{"formula": "Li3Cu", "sg": "Pm-3m, cubic", "xc": "r2SCAN", "electron-phonon resistivity at 300 K [uOhm cm]": 14.8}
{"formula": "rock-salt HfC", "sg": "Fm-3m", "case": "at 16 GPa", "xc": "r2SCAN", "electron-phonon resistivity at 300 K [uOhm cm]": 10.6, "measured": "HfC (cubic, Fm-3m) at ambient pressure: resistivity = 40 μΩ cm (293 K)"}
{"formula": "kotulskite (palladium monotelluride)", "xc": "PBEsol", "electron-phonon resistivity at 300 K [uOhm cm]": 21.6, "measured": "resistivity = 61.7 μΩ cm (NiAs-type hexagonal, single crystal, 300 K, four-probe resistivity)"}
{"formula": "ThGe", "sg": "Fm-3m", "xc": "r2SCAN", "electron-phonon resistivity at 300 K [uOhm cm]": 37.3}
{"formula": "AlB2-type niobium diboride", "case": "biaxial ε∥ = +2%, (11-20) plane", "xc": "r2SCAN", "electron-phonon resistivity at 300 K [uOhm cm]": 12.2, "measured": "unstrained NbB2 (P6/mmm): resistivity = 12 μΩ cm (293 K)"}
{"formula": "Sr2Hg2I", "sg": "P6_3/mmc, hexagonal", "xc": "PBEsol", "electron-phonon resistivity at 300 K [uOhm cm]": 54.0}
{"formula": "L12 ScPt3", "sg": "Pm-3m", "xc": "r2SCAN", "electron-phonon resistivity at 300 K [uOhm cm]": 16.3}
{"formula": "rock-salt LaSb", "sg": "Fm-3m", "case": "-3% biaxial strain in the (001) plane", "xc": "PBEsol", "remark": "doubtful", "electron-phonon resistivity at 300 K [uOhm cm]": 33.1}
{"formula": "HfNbSi", "sg": "P3m1", "xc": "r2SCAN", "electron-phonon resistivity at 300 K [uOhm cm]": 28.4}
{"formula": "W", "sg": "Im-3m", "xc": "PBEsol", "electron-phonon resistivity at 300 K [uOhm cm]": 5.2, "measured": "resistivity = 5.65 μΩ cm (bulk)"}
{"formula": "Heusler Au2ZrIn", "xc": "r2SCAN", "electron-phonon resistivity at 300 K [uOhm cm]": 24.0}
{"formula": "AlB2-type TiB2", "sg": "P6/mmm", "case": "-3% biaxial strain in the (0001) plane", "xc": "PBEsol", "electron-phonon resistivity at 300 K [uOhm cm]": 4.7, "measured": "unstrained TiB2 (P6/mmm): resistivity = 6.6 μΩ cm (single crystal, 298 K, four-point ac impedance)"}